First-principles data

r²SCAN+rVV10 predicts that amorphous GeO2 (remark: a learned potential made the glass) has a S_vib(300 K) of 2.35 k_B per atom and a zero-point vibrational energy of 79.1 meV per atom.

r2SCAN predicts that MgPt5Au2 in I4/mmm has an energy above the ground-state hull of 43 meV per atom, an E_coh per atom of 4.91 eV per atom, a DOS at EF of 0.89 per eV per atom, a γ_band of 16.72 mJ/(mol K²), a ρ of 18.34 g/cm3 and a formation energy per atom including spin-orbit coupling of -0.270 eV per atom.

r2SCAN gives ZrMn4Ni15 in No. 123 an energy above the ground-state hull of 22 meV per atom, an E_coh per atom of 4.65 eV per atom, a DOS at EF of 0.40 per eV per atom, a γ_band of 19.0 mJ/(mol K²) and a ρ of 8.58 g/cm3.

r2SCAN gives α-magnesium sulphate (MgSO4) (7.5 GPa) a minimum optical phonon frequency ω_min at the Γ point (imaginary modes negative) of 171.8 cm^-1, a linear CTE α_avg (300 K) of 7.811 ×10⁻⁶ K⁻¹, a mode-averaged Grüneisen parameter at T = 300 K of 1.019, a constant-pressure heat capacity at 300 K of 91.74 J/(mol K) and a S(298.15 K) of 77.34 J/(mol K). As measured, MgSO4 (Cmcm) at ambient pressure has a linear thermal expansion coefficient of 12.5 10⁻⁶/K (300 K, neutron powder diffraction). As measured, MgSO4 (orthorhombic) at ambient pressure has a standard entropy of 91.6 J/(mol K) (298 K). As measured, MgSO4 (phase not stated) at ambient pressure has a heat capacity of 96.5 J/(mol K) (298 K).

r2SCAN predicts that 9R copper (Cu) has a minimum optical phonon frequency ω_min at the Γ point (imaginary modes negative) of 101.2 cm^-1, a linear CTE α_avg (300 K) of 14.42 ×10⁻⁶ K⁻¹, a mode-averaged Grüneisen parameter at T = 300 K of 2.051, a constant-pressure heat capacity at 300 K of 24.31 J/(mol K) and a S(298.15 K) of 31.74 J/(mol K). In experiments on Cu (Fm-3m), the standard entropy is 33.3 J/(mol K) (from free-energy function at 298.15 K). In experiments on Cu (fcc, Fm-3m), the Grüneisen parameter is 1.96 and the heat capacity is 24.1 J/(mol K) (293 K). In experiments on Cu (phase not stated), the linear thermal expansion coefficient is 16.5 10⁻⁶/K (273 to 373 K, mean, from total elongation 0-100 °C).

r2SCAN gives Cu6Ga in No. 148 an energy above the ground-state hull of 64 meV per atom, an E_coh per atom of 3.74 eV per atom, a DOS at EF of 0.31 per eV per atom, a γ_band of 5.11 mJ/(mol K²) and a ρ of 8.97 g/cm3.

r2SCAN gives GdIrSi3 in I4mm an energy above the ground-state hull of 0.0 meV per atom, an E_coh per atom of 5.86 eV per atom, a DOS at EF of 0.27 per eV per atom, a γ_band of 3.15 mJ/(mol K²), a ρ of 8.38 g/cm3 and a formation energy per atom including spin-orbit coupling of -0.825 eV per atom.

PBEsol+DMFT predicts that TaIrRhZn in I-4m2 (-0.75% uniaxial strain along [001]) has a Sommerfeld parameter γ of 2.632 mJ/(mol K²).

r2SCAN predicts that La5Co2Zn in No. 140 has an energy above the ground-state hull of 77 meV per atom, an E_coh per atom of 3.88 eV per atom, a DOS at EF of 0.83 per eV per atom, a γ_band of 15.76 mJ/(mol K²) and a ρ of 6.75 g/cm3.

r2SCAN gives Mn2Te3 in No. 11 an energy above the ground-state hull of 38 meV per atom, an E_coh per atom of 3.10 eV per atom, a DOS at EF of 0.42 per eV per atom, a γ_band of 4.90 mJ/(mol K²), a ρ of 6.12 g/cm3 and a formation energy per atom including spin-orbit coupling of -0.446 eV per atom.

r2SCAN predicts that MnFeZn2 in I4/mmm has an energy above the ground-state hull of 24 meV per atom, an E_coh per atom of 2.76 eV per atom, a DOS at EF of 0.50 per eV per atom, a γ_band of 4.72 mJ/(mol K²) and a ρ of 7.66 g/cm3.

PBEsol+DMFT gives V3IrNi3Si5 in No. 160 a Sommerfeld parameter γ of 31.46 mJ/(mol K²).

r²SCAN+rVV10 gives CaInAs in P4/nmm an energy above the ground-state hull of 57 meV per atom, an E_coh per atom of 3.52 eV per atom, a DOS at EF of 0.28 per eV per atom, a γ_band of 1.98 mJ/(mol K²) and a ρ of 4.75 g/cm3.

r2SCAN predicts that Pt7AlSn2 in I4/mmm has an energy above the ground-state hull of 66 meV per atom, an E_coh per atom of 5.49 eV per atom, a DOS at EF of 0.48 per eV per atom, a γ_band of 11.4 mJ/(mol K²), a ρ of 15.46 g/cm3 and a formation energy per atom including spin-orbit coupling of -0.468 eV per atom.

r2SCAN predicts that Y2AlSnC in No. 123 has an energy above the ground-state hull of 118 meV per atom, an E_coh per atom of 5.11 eV per atom, a DOS at EF of 0.49 per eV per atom, a γ_band of 5.75 mJ/(mol K²), a ρ of 5.49 g/cm3 and a formation energy per atom including spin-orbit coupling of -0.571 eV per atom.

PBEsol+DMFT gives V2WSi6 in C222 a Sommerfeld parameter γ of 12.609 mJ/(mol K²).